Calculated properties

Experimentally, Al (Fm-3m) has a shear modulus of 25 GPa (fcc, 298 K), a Young's modulus of 68.9 GPa (fcc), a C11 of 108 GPa (fcc), a C12 of 60.7 GPa (fcc, 298 K), a C44 of 28.5 GPa (cubic, single crystal, 298 K) and a Poisson's ratio of 0.345 (293 K, isotropic aggregate).
Q: What does PET-OMAD-S (machine-learned potential) give for Al in Fm-3m?
A: The shear modulus (Hill average) is 37.25 GPa, the Young's modulus (Hill average) is 96.99 GPa, the elastic constant C11 is 122.0 GPa, the elastic constant C12 is 61.32 GPa, the elastic constant C44 is 42.71 GPa and the Poisson's ratio (Hill average) is 0.302.

Experiment gives Tl4SiS4 (monoclinic) a density of 6.59 g/cm³ (calculated from lattice parameters, X-ray). Experiment gives Tl4SiS4 (phase not stated) a band gap of 2.2 eV.
Task: estimate the HSEsol result for Tl4SiS4 in Cc.
Answer: theoretical least direct gap 2.74 eV, theoretical band gap with spin-orbit coupling 2.19 eV, density 6.59 g/cm³ and energy above competing phases -25 meV/atom

Q: What does DFT-PBEsol give for the copper scandium selenide CuScSe2 in P3m1?
A: The theoretical least direct gap is 1.16 eV.

Task: estimate the PET-OMAD-S (machine-learned potential) result for luzonite-type InGa3P4 in P-43m.
Answer: volume 21.4 Å³/atom

Task: estimate the DFT-PBEsol result for ordered In0.5Ga0.5N in I-42d.
Answer: elastic Debye temperature 472.9 K

Task: estimate the PBEsol, quasi-harmonic to first order result for the zirconium molybdenum aluminum boride Zr3Mo2Al3B in P63/mcm.
Answer: mean linear thermal expansion at 300 K by PBEsol 6.8 10⁻⁶/K, mean linear thermal expansion from 300 to 1000 K by PBEsol 7.5 10⁻⁶/K, mean Grüneisen parameter at 300 K by PBEsol 1.36 and thermal pressure coefficient at 300 K by PBEsol 3.08 MPa/K

Task: estimate the DFT (r2SCAN) result for the potassium nickel iron oxide K2NiFeO4 in I-4.
Answer: density 3.51 g/cm³ and cohesive energy 4.34 eV/atom

Task: estimate the DFT (r2SCAN) result for Zr4Ru7Ge6 in Im-3m.
Answer: density 9.30 g/cm³, energy above competing phases -9 meV/atom, cohesive energy 5.98 eV/atom and states at Fermi level 0.24 per eV per atom

Task: estimate the r2SCAN, of the electrons alone result for ordered LiI0.5Br0.5 in P3m1.
Answer: birefringence 0.009 and refractive index 1.767

When LiI (Fm-3m) is measured, the volume is 27.00 Å³/atom (diffraction).
Q: What does DFT (r2SCAN) give for rocksalt lithium iodide?
A: The volume is 26.9 Å³/atom.

When unstrained Pd (Fm-3m) is measured, the volume is 14.75 Å³/atom (diffraction).
Task: estimate the DFT (r2SCAN) result for Pd in Fm-3m (+2.25% biaxial strain in the (001) plane).
Answer: volume 15.0 Å³/atom

Q: What does DFT-PBE give for the scandium tin sulfide Sc4SnS3 in P-6m2?
A: The formation energy is -1.59 eV/atom.

Task: estimate the r2SCAN+rVV10 result for TlGe2IBr4 in I4/mcm.
Answer: density 5.22 g/cm³, energy above competing phases 34 meV/atom and cohesive energy 2.83 eV/atom

Task: estimate the PBE+D3(BJ) result for a 2D sheet of rhombohedral bismuth selenide in R-3m (2-layer).
Answer: cleavage energy 0.41 J/m2

Task: estimate the r2SCAN+rVV10 result for CdUO4 in Cmmm.
Answer: magnetic moment 0.00 μB/atom

As measured, unstrained ZnSe (zincblende, F-43m) has a hole mass of 0.6 m_e.
Q: What does LAK give for zinc selenide in F-43m (constrained to the ZnS lattice)?
A: The hole mass (harmonic mean over directions) is 0.327 m_e.